C10H13NO5 (P-1) by r²SCAN+rVV10 -> electron DOS mass mde 4.9 m0, effective density of states in the conduction band at 300 K 2.7e+20 cm^-3, energy separation between the two lowest conduction bands 0.08 eV, hole effective mass 6.4 m0, hole density-of-states effective mass 6.5 m0, effective density of states for holes at T = 300 K 4.1e+20 cm^-3
intermetallic RuNi3 (No. 139) by HSE06 (remark: doubtful: the cells may be in different spin or electronic states, so their differences needn't come from the stated change) -> lowest Γ-point phonon frequency excluding acoustic modes (imaginary reported as negative) 189.8 cm⁻¹
B5 Co1 O10 Y1 (No. 14) by r²SCAN+U -> Bader partial charge averaged over Y sites 2.34 e, Bader partial charge averaged over Co sites 1.46 e, Bader partial charge averaged over B sites 2.43 e, Bader partial charge averaged over O sites -1.60 e
silver magnesium aluminum telluride AgMg2AlTe4 (No. 121), interchange of one Ag atom and one Mg atom, charge: 0 by r²SCAN+rVV10 -> E_f (close antisite pair) 0.32 eV
amorphous hafnium-oxygen (33.3 at.% Hf and 66.7 at.% O), thallium-for-hafnium substitution (Tl_Hf), mean over sites, Fermi level at the valence band's top, against hcp Tl and hcp Hf by r²SCAN (remark: the same calculation in HSE06 failed its lab check; a learned potential made the glass) -> defect formation energy (q = 0) 10.45 eV, defect formation energy (q = -1) 10.90 eV, defect formation energy (q = -2) 14.00 eV, defect formation energy (q = -3) 16.08 eV
niobium selenide Nb2Se9 (No. 2) by r²SCAN+rVV10 -> Bader partial charge averaged over Nb sites 1.50 e, Bader partial charge averaged over Se sites -0.33 e
C2 N4 O4 S3 (No. 15), at 1.5 GPa by MACE-MPA-0+D3(BJ) (machine-learned potential) -> V/N 14.5 Å3/atom [experimental value: C2 N4 O4 S3 (C2/c) at ambient pressure: volume 15.61 Å³/atom (293 K, diffraction)]
indium tantalum sulfide InTaS2 (No. 187) by r²SCAN -> vibrational Helmholtz free energy at 50 K 37 meV atom⁻¹, vibrational Helmholtz free energy at 100 K 33 meV atom⁻¹, vibrational Helmholtz free energy at 200 K 13 meV atom⁻¹, vibrational Helmholtz free energy at 298 K -16 meV atom⁻¹, vibrational Helmholtz free energy at 600 K -147 meV atom⁻¹, vibrational Helmholtz free energy at 1000 K -380 meV atom⁻¹
francium europium antimonide FrEuSb (No. 129) by r²SCAN+rVV10 -> 5d-projected electron count per Eu site in the occupied bands 1.4, 4f-projected electron count per Eu site in the occupied bands 6.9, centre of gravity of the occupied Eu 4f states with respect to the top of the valence band -0.10 eV, 5s-projected electron count per Sb site in the occupied bands 1.6, centre of gravity of the occupied Sb 5s states with respect to the top of the valence band -8.58 eV, 5p-projected electron count per Sb site in the occupied bands 4.2
SnF3(100) deposited on InAs(100) by r²SCAN+rVV10 -> W_sep 0.406 J m⁻², d_min (film–substrate) 2.36 Å, interface dipole 0.114 eV
Mg2In3VS8 (R-3m) by r²SCAN -> elastic modulus c11 123 GPa, elastic modulus c12 57.2 GPa, elastic modulus c13 47.2 GPa, elastic modulus c33 127 GPa, elastic modulus c44 23.6 GPa, elastic modulus c14 10.4 GPa
intermetallic WAl (No. 129) by r²SCAN -> bulk resistivity at room temperature 14.1 uOhm cm
intermetallic TaNi5 (No. 189), -1.5% uniaxial strain along [0001] by MACE-MPA-0 (machine-learned potential) -> lowest Γ-point phonon frequency excluding acoustic modes (imaginary reported as negative) 128.4 cm⁻¹
Ba1 C2 Cu1 O6 (No. 2) by r²SCAN -> elastic modulus c24 15.6 GPa, elastic modulus c25 17.4 GPa, elastic modulus c26 15.3 GPa, elastic modulus c34 12.8 GPa, elastic modulus c35 11.3 GPa, elastic modulus c36 6.9 GPa
Ga2 Mg1 S2 Se2 (No. 166), sulfur vacancy (V_S) by r²SCAN+rVV10 with HSE06 band edges (remark: further charges may be stable) -> no-phonon line energy for electron trapping by the defect in charge state +1 1.53 eV, reorganization energy for electron capture by the q = +1 defect 0.92 eV, ⟨ħω⟩ (e⁻ capture, initial q = +1) 22 meV, lower limit on the Huang–Rhys factor for electron capture by a center of charge +1 42.5, configuration-coordinate crossing-point barrier for electron capture by the +1 charge state 0.10 eV, peak photon energy emitted if electron capture by the +1 charge state is radiative 0.61 eV
C14H4S12 (No. 2), at 2 GPa by r²SCAN+rVV10 -> V/N 13.6 Å3/atom [experimental value: C14H4S12 (P-1) at ambient pressure: volume 15.67 Å³/atom (292 K, diffraction)]
Ag4TeO5 (C2/c) by r²SCAN -> Bader partial charge averaged over Ag sites 0.64 e, Bader partial charge averaged over Te sites 3.29 e, Bader partial charge averaged over O sites -1.17 e
intermetallic CaIn3Bi2 (No. 15) by r²SCAN+rVV10 -> V/N 28.7 Å3/atom
Zr2B (R3m) by r²SCAN -> V/N 17.1 Å3/atom
AgBiCr2O8 (I-4), Ag vacancy by HSE06 (remark: further charges may be stable; By its imaginary polar vibration the perfect crystal would distort at 0 K, and these numbers are for the undistorted form) -> charge-state transition level (-1/+1) referenced to the VBM 0.64 eV, charge-state transition level (-1/+1) under the CBM 1.90 eV
LaSc2Pt2 (I4/mmm) by r²SCAN -> unscreened free-carrier plasma energy ħω_p 3.53 eV, smallest eigenvalue of the unscreened plasma frequency tensor 3.21 eV, energy of the lowest-lying plasmon 11.63 eV, plasmonic figure of merit −ε′/ε″ at 633 nm 0.32, αs (opaque sample) 43 %, luminous transmittance T_lum for a 10 nm thin film 34 %
ZnAlBTe4 (I-4) by LDA -> lowest Γ-point phonon frequency excluding acoustic modes (imaginary reported as negative) 66.09 cm⁻¹
yttrium indium selenide YInSe3 (No. 160) by r²SCAN+rVV10 -> energy separation between the two highest valence bands 0.00 eV
intermetallic Pd6CuIn5 (No. 71) by r²SCAN -> imaginary part of the interband dielectric function at 0.5 eV 50, imaginary part of the interband dielectric function at 0.75 eV 18, imaginary part of the interband dielectric function at 1 eV 7.5, imaginary part of the interband dielectric function at 1.25 eV 4.0, imaginary part of the interband dielectric function at 1.5 eV 2.7, imaginary part of the interband dielectric function at 2 eV 4.6